LDA run on L10 iron palladium finished: volume per atom = 12.8 A^3/atom
r2SCAN+rVV10 run on C8H14N2O5 [Cc] finished: volume per atom = 8.3 A^3/atom
r²SCAN run on Ag₂IrGa intermetallic [P4mm, tetragonal] finished: volume per atom = 15.6 A^3/atom
PBEsol run on potassium barium cadmium oxide (K₂BaCd₂O₄) [C2/m, monoclinic] finished: volume per atom = 19.5 A^3/atom
PET-MAD-S 1.6 (machine-learned potential) run on barium zinc fluoride [Cmcm, orthorhombic] finished: volume per atom = 14.4 A^3/atom; vs measured: BaZnF4 (Cmc21): volume = 14.93 Å³/atom (290 K, diffraction)
rVV10 run on PbSrCl₂I₂ [P1̄, triclinic] finished: volume per atom = 36.2 A^3/atom
r²SCAN run on RbPBr₆ [C2/m, monoclinic], +3% biaxial strain in the (001) plane finished: volume per atom = 36.3 A^3/atom
PBEsol run on CrTi₂CN₂ [Fmm2, orthorhombic], at 8 GPa finished: volume per atom = 8.9 A^3/atom
r²SCAN run on LaAgAuSn intermetallic [F4̄3m, cubic] finished: volume per atom = 23.5 A^3/atom
EAM (force field) run on Fe₂Pt₃Ni₃ intermetallic [Cm, monoclinic] finished: volume per atom = 12.4 A^3/atom
r2SCAN+U run on orthorhombic thulium orthoferrite finished: volume per atom = 11.0 A^3/atom; vs measured: volume = 11.10 Å³/atom (diffraction)
r²SCAN run on BaCaCu2As2 [P-3m1] finished: volume per atom = 22.3 A^3/atom